Simulation summary

Task: estimate the r2SCAN result for orthorhombic RaPbSi2O6 in Cmcm.
Answer: shortest Si–O distance 1.61 Å, shortest Pb–O distance 2.34 Å and shortest Ra–O distance 2.89 Å

Q: What does r²SCAN+rVV10 with HSE06 band edges give for a film of NdSF(001) (P4/nmm) on Ta3N5(001) (Cmcm) (remark: 4f levels left out)?
A: The Ev(NdSF) - Ev(Ta3N5) is -1.12 eV and the Ec(NdSF) - Ec(Ta3N5) is -1.31 eV.

Q: What does r2SCAN give for orthorhombic UTcC2 in Pnma?
A: The magnetic moment is 0.27 μB per atom.

Q: What does r2SCAN give for tetragonal CuBe2GaSe4 in I-42m?
A: The modulus of rigidity is 42.3 GPa, the tensile modulus is 107 GPa, the Poisson's ratio σ is 0.26, the ρ is 5.00 g/cm^3, the bulk modulus −V(∂P/∂V) is 75.4 GPa and the elastic anisotropy (universal index) is 0.51.

Q: What does r²SCAN+rVV10 give for Fe2Al in P-3m1?
A: The ρ is 6.30 g/cm^3, the cohesive energy of the solid is 4.66 eV per atom and the electronic DOS g(EF) is 0.917 per eV per atom.

Q: What does LDA give for tetragonal MgCdTe2 in P-4m2 (-1.2% equibiaxial strain in (001))?
A: The theoretical direct gap Eg,dir is 1.227 eV.

Task: estimate the r²SCAN with HSE06 band edges result for a Mg-on-Ge antisite defect in olivine-type Mg2GeS4 (remark: further charges may be stable).
Answer: (+2/-1) transition level above the valence band 1.10 eV, (+2/-1) transition level below the conduction band 2.40 eV, (-1/-2) double acceptor level above the valence band 1.40 eV and (-1/-2) double acceptor level below the conduction band 2.10 eV

Task: estimate the PBEsol+DMFT at 600 K with a fixed double counting result for orthorhombic YCoAl2 in Cmcm.
Answer: magnetic-ion character at the poorer band edge in DMFT, set to 0 if gapless or if a wide band determines the gap 0.00 %

Q: What does r²SCAN+rVV10 give for orthorhombic CaSn3Se4 in Cmmm?
A: The solar absorptance of an opaque sample is 54 %, the VLT (10 nm film) is 22 %, the hyperbolic window width is 0.00 eV and the avg. Im ε_inter for λ from 800 to 2500 nm is 8.4.

Q: What does r2SCAN give for CrMoNi10 in I4/mmm (remark: doubtful)?
A: The E_form is 0.04 eV per atom.

Q: What does r2SCAN give for La2IrSi in P21/m?
A: The average Bader volume per La atom is 24.1 Å³, the average Bader volume per Ir atom is 30.0 Å³ and the average Bader volume per Si atom is 23.4 Å³.

Task: estimate the r2SCAN result for the (310) surface of Ta in Im-3m.
Answer: specific surface energy 2.75 J/m^2
Measurements on Ta (Im-3m) find a mean surface energy of 2.5 J/m² (solid at melting point).

Q: What does r2SCAN give for orthorhombic Pb2ScHf3N3 in Pmm2?
A: The E_form is -1.26 eV per atom.

Q: What does r2SCAN give for elpasolite Rb2KYF6 in Fm-3m (remark: has imaginary modes)?
A: The frequency of the most unstable phonon mode is -92 1/cm and the maximum phonon wavenumber is 506 1/cm.

Task: estimate the r²SCAN+D4 result for rhombohedral Bi10Te3 in R-3m.
Answer: modulus of rigidity 17 GPa and tensile modulus 43 GPa

Task: estimate the r2SCAN result for Hf2SbAs in Amm2 (remark: the magnetic order is undecided).
Answer: magnetic moment 0.03 μB per atom

Task: estimate the r²SCAN+U result for orthorhombic CuCoGaO4 in Imma.
Answer: electron effective mass me* along the b direction 1.1 m₀, electron effective mass me* along the a direction 2.3 m₀ and c-axis electron effective mass 4.4 m₀

Task: estimate the r²SCAN+U result for trigonal Ba3Nb2MoO9 in P-3m1 (T/K = 600) (remark: metallic, and in good metals electrons carry most of the heat; the lattice part leaves out scattering by electrons, so may be too high).
Answer: κ_lat 4.1 W/m-K, isotope-pure lattice thermal conductivity (LTC) 4.1 W/m-K, lattice thermal conductivity κL for 100 nm grains 3.3 W/m-K, phonon thermal diffusivity 1.5 mm²/s, CV 2.82 MJ/(m³ K) and anharmonic phonon linewidth as a percentage of phonon frequency (weighted by heat capacity) 3.7

Task: estimate the r2SCAN result for orthorhombic AuBO2 in Pnma.
Answer: ρ 5.42 g/cm^3, formation energy ΔEcp relative to the most competing phases 211 meV/atom and cohesive energy of the solid 5.23 eV per atom

Task: estimate the r²SCAN+rVV10 result for CaMgBi in I4/mmm.
Answer: shortest Mg–Bi distance 3.15 Å and shortest Ca–Bi distance 3.24 Å

Task: estimate the r2SCAN result for orthorhombic YRh2Ga3 in Cmcm.
Answer: free-carrier plasma energy without interband screening 4.30 eV, minimum Drude plasma frequency over polarization directions 3.60 eV, lowest plasmon energy 14.42 eV, −Re(ε)/Im(ε) at a wavelength of 633 nm 0.46, solar absorptance of an opaque sample 43 % and VLT (10 nm film) 38 %

Task: estimate the r²SCAN+rVV10 result for monoclinic AuSbSe in C2/c.
Answer: mean Bader charge on gold atoms -0.27 e, mean Bader charge on antimony atoms 0.69 e and mean Bader charge on selenium atoms -0.42 e

Task: estimate the HSE06 result for SrMn3(P2O7)2 in P21/c.
Answer: theoretical E_gap 5.22 eV

Q: What does Ziman's formula (on r²SCAN's electron-phonon coupling, with PBEsol's spin-orbit correction) give for A15 V3Sb in Pm-3n?
A: The d ln ρe-ph/dT at room temperature (r2SCAN, SOC-corrected where applicable) is 0.391 % per K.

Q: What does HSE06 give for tetragonal Co2B (dicobalt boride) in I4/mcm (P = 8 GPa)?
A: The DOS near EF (about ±0.2 eV) is 0.185 states/eV per atom, the degree of spin polarisation around EF is -21.55 % and the maximum local spin moment is 1.635 μ_B.
In the lab, Co2B (I4/mcm) at ambient pressure shows an ordered moment of 0.81 μB (single crystal, for Co, magnetometry).

Task: estimate the HSE06 result for rhombohedral GeAs2Te4 in R-3m.
Answer: theoretical E_gap 0.37 eV

Task: estimate the r²SCAN+rVV10 result for Sr4SnBiO in Cmcm.
Answer: volume per atom 31.1 Å3/atom

Task: estimate the r²SCAN+rVV10 result for RuAl(100) (Pm-3m)/ThOS(001) (P4/nmm).
Answer: shortest distance across the interface 2.18 Å and interface dipole -0.583 eV

Q: What does HSE06 give for tetragonal LiCuAl2S4 in I-4 (same cell size and shape as LiCuAl2Se4)?
A: The theoretical direct gap Eg,dir is 3.133 eV.

Q: What does r²SCAN+rVV10 with HSE06 band edges give for a vanadium dopant on a W site in orthorhombic WO2Cl2 (tungsten dichloride dioxide) in Pmc21 (remark: further charges may be stable)?
A: The full width at half maximum of the emission band at room temperature for electron capture at charge 0 is 0.59 eV.

Task: estimate the PBEsol result for trigonal Sn2GeSi5 in P3m1.
Answer: volume per atom 23.6 Å3/atom

Task: estimate the PBEsol+DMFT at 600 K with a fixed double counting, paramagnetic result for orthorhombic Ti4Cr2AlSn in Pmmm.
Answer: DMFT-calculated electronic gap of the paramagnet 0.0 eV, DMFT local moment μ_loc (instantaneous) 3.42 μ_B and long-lived local magnetic moment (DMFT) 3.00 μ_B